{"compound": "Ca2Cu4SnSb3", "space_group": "P-4m2", "method": "r²SCAN", "atomic volume [Å³ per atom]": 21.2}
{"compound": "Mo2BiO7F", "space_group": "#2", "method": "r2SCAN+rVV10", "atomic volume [Å³ per atom]": 13.5}
{"compound": "zircon gadolinium orthovanadate", "experiment": "volume = 13.63 Å³/atom (diffraction)", "method": "r²SCAN", "atomic volume [Å³ per atom]": 13.8}
{"compound": "Zn3HgS2Se2", "space_group": "#160", "system": "ε_biax = +1% in the (0001) plane", "method": "HSE06", "atomic volume [Å³ per atom]": 23.2}